When K on Ba's site in BaMg2P2 (space group P-3m1) is calculated with HSE06, the (1-/0) level relative to the valence band maximum is 0.05 eV and the (1-/0) level's depth below the conduction band minimum is 1.74 eV.

When MgHf3N4 (space group Pm-3m) (+3.6% shear strain between [001] and [110]) is calculated with r²SCAN, the electronic density of states near the Fermi level (within about 0.2 eV) is 0.143 states/eV per atom, the strain-induced change in total energy is 8.018 meV atom⁻¹ and the shearing stress is 6.382 GPa.

We ran r²SCAN on Ti2TaSn (space group Cmcm) and found that its imaginary dielectric function ε2 (interband only) at 0.5 eV is 67, its imaginary dielectric function ε2 (interband only) at 0.75 eV is 46, its imaginary dielectric function ε2 (interband only) at 1 eV is 32, its imaginary dielectric function ε2 (interband only) at 1.25 eV is 30, its imaginary dielectric function ε2 (interband only) at 1.5 eV is 26 and its imaginary dielectric function ε2 (interband only) at 2 eV is 20.

When Ru2RhGa3 (space group Cmmm) is calculated with r²SCAN, the Fermi-level DOS projected onto Ru 4d orbitals (per eV per Ru atom) is 1.15, the Fermi-level DOS projected onto Rh 4d orbitals (per eV per Rh atom) is 0.43, the Fermi-level DOS projected onto Ga 4s orbitals (per eV per Ga atom) is 0.009 and the Fermi-level DOS projected onto Ga 4p orbitals (per eV per Ga atom) is 0.10.

We ran r²SCAN on La3AlTiS7 (space group P6_3) and found that its theoretical density is 4.27 g/cm^3, its energy relative to the most stable decomposition products is 0 meV atom⁻¹ and its cohesive energy per atom is 5.53 eV atom⁻¹.

When Li2EuSiO4 (space group P3_121) is calculated with r2SCAN shifted to the HSE06 gap, the computed E_onset − Eg is 0.14 eV, the threshold energy for direct absorption of 10 per micrometer is 3.56 eV, the direct optical absorption coefficient α at λ = 589 nm is 0.00 per μm and the limiting efficiency of a 0.5-micrometre-thick solar cell based on the direct absorption spectrum is 10.8 %.

When BiSbO4 (space group I41/a) is calculated with PBEsol, the volume is 13.5 A^3/atom. Experimentally, BiSbO4 (C2/c) has a volume of 12.86 Å³/atom (293 K, diffraction).

We ran r2SCAN+rVV10 on Ac4SeS5 (space group Immm) and found that its electron effective mass along a is 0.31 m_0, its me* along b is 0.34 m_0 and its electron effective mass along [001] is 47 m_0.

When Ba3NbF10 (space group Cmcm) is calculated with r²SCAN, the Curie-Weiss temperature θCW is -0.23 K.

We ran HSE06 on a (110)-oriented surface of Zr2FeIn (space group P4/mmm) (slab thickness = 4.4 Å) (remark: doubtful) and found that its electronic density of states near the Fermi level (within about 0.2 eV) is 0.403 states/eV per atom and its maximum local spin moment is 2.367 Bohr magnetons.

When Sr6In2N (space group Fm-3m) is calculated with r²SCAN, the mean atoms-in-molecules (AIM) charge on Sr is 1.20 e, the mean atoms-in-molecules (AIM) charge on In is -2.35 e and the mean atoms-in-molecules (AIM) charge on N is -2.02 e.

We ran r2SCAN+rVV10 on tetragonal PtS(101) on top of half-Heusler LiAlSi(110) and found that its work per unit area to separate the interface into two free surfaces is 1.79 J/m², its smallest cross-interface atomic separation is 2.26 Å and its interface dipole potential is 1.11 eV.

We ran r²SCAN on FrCu2F6 (space group I4_1/amd) and found that its absolute local spin moment on Cu including SOC is 0.97 Bohr magnetons.

We ran r²SCAN on Ta3Sb2S6 (space group P6_3/mcm) and found that its plasma frequency is 2.58 eV, its Fermi velocity vF (rms) is 4.23 ×10⁵ m/s, its product of electrical resistivity ρ and carrier mean free path λ is 33.3 ×10⁻¹⁶ Ω m², its lowest Drude plasma frequency is 2.49 eV, its maximum plasma frequency is 2.62 eV and its ρλ along the most favorable axis is 27.9 ×10⁻¹⁶ Ω m².

We ran r2SCAN+rVV10 on non-crystalline Al0.6Mg0.34Zr0.06O1.36 (remark: a learned potential made the glass) and found that its harmonic vibrational heat capacity per unit mass at 500 K is 0.971 J g⁻¹ K⁻¹ and its harmonic vibrational heat capacity per unit mass at 600 K is 1.02 J g⁻¹ K⁻¹.

We ran r²SCAN on La6PdGa2 (space group P-62m) and found that its real part of the dielectric function at 633 nm is -7.8 and its imaginary part of the dielectric constant at a wavelength of 633 nm is 20.

When LaRhPdSnSb (space group P4/nmm) is calculated with r²SCAN, the saturation magnetisation μ_0M_s is 0.043 T and the degree of spin polarisation at the Fermi energy is 7 %.

When La3PdZn (space group C2/m) is calculated with r²SCAN, the bare intraband plasma frequency ħω_p is 2.32 eV, the minimum principal-axis bare plasma energy ħω_p,min is 1.91 eV, the lowest volume plasmon energy Ep is 11.02 eV, the localised surface plasmon Q factor (−ε1/ε2) for 633 nm light is 0.33, the solar absorptivity of the opaque material is 37 % and the visible light transmittance of a 10 nm film is 22 %.

We ran r2SCAN+rVV10 with HSE06 band edges on a F atom occupying a Te lattice site in HgCd2Te2Se (space group Cmc2_1) and found that its (1-/1+) level relative to the valence band maximum is 0.80 eV and its (1-/1+) level's depth below the conduction band minimum is 0.21 eV.

We ran r²SCAN on Hf3ZnN (space group C2/m) and found that its dNN(Hf–N) is 2.18 Å and its nearest-neighbour Zn–Zn distance is 2.55 Å.

We ran PET-MAD-S 1.6 (machine-learned potential) on CdHg4Se2Te3 (space group I-4m2) and found that its C44 is 16.04 GPa, its Poisson's ratio (Hill) is 0.377, its isotropic aggregate VP is 2.766 km s⁻¹, its S-wave velocity of the polycrystalline material is 1.230 km s⁻¹ and its Debye temperature (elastic) is 128.7 K.

We ran PET-OMat-S (machine-learned potential) on Mn2Ga3 (space group P-3m1) (-1.2% isotropic strain within the (0001) plane) and found that its volume is 15.2 A^3/atom.

When MgZn4S3Se2 (space group Imm2) is calculated with HSE06, the computed bandgap energy is 2.96 eV.

We ran r2SCAN+rVV10 with HSE06 band edges on a F atom occupying an O lattice site in C15H15NO8 (space group P-1) (Wyckoff position 2i (0.05, 0.11, 0.1), chemical potentials set by the decomposition products) and found that its energy of formation for net charge +1 with the electron chemical potential at the VBM is 0.21 eV and its energy of formation for net charge 0 with the electron chemical potential at the VBM is 1.54 eV.

When Ta3V8Sn (space group P3m1) is calculated with r²SCAN, the plasma frequency is 2.49 eV, the Fermi velocity vF (rms) is 2.10 ×10⁵ m/s, the product of electrical resistivity ρ and carrier mean free path λ is 17.8 ×10⁻¹⁶ Ω m², the lowest Drude plasma frequency is 1.48 eV, the maximum plasma frequency is 2.86 eV and the ρλ along the most favorable axis is 13.8 ×10⁻¹⁶ Ω m².

When Ca2PtSn2 (space group C2/m) is calculated with r²SCAN, the Fermi-level DOS projected onto Ca 3d orbitals (per eV per Ca atom) is 0.25, the Fermi-level DOS projected onto Pt 5d orbitals (per eV per Pt atom) is 0.23, the Fermi-level DOS projected onto Sn 5s orbitals (per eV per Sn atom) is 0.023 and the Fermi-level DOS projected onto Sn 5p orbitals (per eV per Sn atom) is 0.40.

We ran r²SCAN on Sc5Co2As (space group I4/mcm) and found that its number of 3d electrons per scandium atom in filled states is 1.9, its EF-referenced center of mass of the occupied Sc 3d partial DOS is -1.65 eV, its number of 3d electrons per cobalt atom in filled states is 7.9, its EF-referenced center of mass of the occupied Co 3d partial DOS is -1.96 eV, its number of 4s electrons per arsenic atom in filled states is 1.6 and its EF-referenced center of mass of the occupied As 4s partial DOS is -11.55 eV.

When Ca3Zn2O5 (space group R-3m) is calculated with r²SCAN, the theoretical density is 4.59 g/cm^3, the energy relative to the most stable decomposition products is 143 meV atom⁻¹ and the cohesive energy per atom is 4.78 eV atom⁻¹.

We ran r2SCAN+rVV10 on BaSr2As2 (space group P-3m1) (T = 600 K) and found that its size of cubic forces relative to harmonic forces in per cent for classical thermal motion is 28, its percent of heat-carrying phonon scattering due to four-phonon processes is 15 and its Wigner coherence term as a percentage of total κL is 13.

When Ti2NbAu (space group P4/mmm) is calculated with r²SCAN, the reflectivity for light of wavelength 450 nm is 52 %, the reflectivity for light of wavelength 550 nm is 55 %, the reflectivity for light of wavelength 633 nm is 60 % and the reflectivity for light of wavelength 650 nm is 61 %.

We ran r2SCAN+rVV10 on Ba2MgSbAs (space group Cmc2_1) and found that its energy above the hull (EAH) is 30 meV atom⁻¹, its cohesive energy per atom is 3.62 eV atom⁻¹, its theoretical density is 4.73 g/cm^3 and its ΔEf with SOC is -1.198 eV atom⁻¹.

When a (100)-oriented surface of B2 TiPt (space group Pm-3m) (top layer a half layer of Pt, then Ti) is calculated with r²SCAN, the surface energy σ is 1.50 J/m².